{"formula": "orthorhombic ordered In₀.₅Ga₀.₅Sn₂", "sg": "Immm, no. 71", "xc": "r²SCAN", "ΔEf [eV/atom]": 0.17}
{"formula": "orthorhombic ScRh₄In₃", "sg": "Pmmm, no. 47", "xc": "MS-PBEl", "ΔEf [eV/atom]": -0.64}
{"formula": "rhombohedral PdNb₃S₆", "sg": "R-3, no. 148", "xc": "r²SCAN", "ΔEf [eV/atom]": -1.05}
{"formula": "orthorhombic In₂SnO₅", "sg": "Cmcm, no. 63", "xc": "r²SCAN", "ΔEf [eV/atom]": -1.80}
{"formula": "cubic TiAuZn₂", "sg": "F-43m, no. 216", "xc": "HSE06", "remark": "doubtful: it includes the strain energy of another functional's geometry", "ΔEf [eV/atom]": -0.25}
{"formula": "monoclinic BaSr₃Pd", "sg": "Pc, no. 7", "xc": "r2SCAN+rVV10", "ΔEf [eV/atom]": -0.26}
{"formula": "cubic AgTi₄S₈", "sg": "F-43m, no. 216", "xc": "r²SCAN", "ΔEf [eV/atom]": -1.36}
{"formula": "monoclinic IrMn₃Ag₂", "sg": "Pm, no. 6", "xc": "optB88-vdW", "remark": "doubtful: it includes the strain energy of another functional's geometry", "ΔEf [eV/atom]": 0.21}
{"formula": "Ru2NiGeSi2", "sg": "P4/mmm", "xc": "SevenNet-l3i5 (machine-learned potential)", "ΔEf [eV/atom]": -0.39}
{"formula": "monoclinic Li₂PaPuSe₄", "sg": "P2/m, no. 10", "xc": "r²SCAN", "ΔEf [eV/atom]": -1.64}
{"formula": "orthorhombic SrTeSe₃", "sg": "Pnma, no. 62", "xc": "r2SCAN+rVV10", "ΔEf [eV/atom]": -0.97}
{"formula": "orthorhombic Ta₂Pd₃Pt₃", "sg": "Pmmm, no. 47", "xc": "r²SCAN", "ΔEf [eV/atom]": -0.65}
{"formula": "orthorhombic Zn₃RhGa₂", "sg": "Immm, no. 71", "xc": "GGA-PBEsol", "ΔEf [eV/atom]": -0.18}
{"formula": "orthorhombic Nb₂Co₂Zn", "sg": "Immm, no. 71", "xc": "r²SCAN", "ΔEf [eV/atom]": -0.03}
{"formula": "Cs3Nb2AsSe11", "sg": "Cc", "xc": "B3LYP", "ΔEf [eV/atom]": -0.89}
{"formula": "trigonal Pd₂In₃", "sg": "P-3m1, no. 164", "expt.": "formation enthalpy = -285 kJ/mol (at 300 K, by direct drop calorimetry)", "xc": "PET-OMat-S (machine-learned potential)", "ΔEf [eV/atom]": -0.47}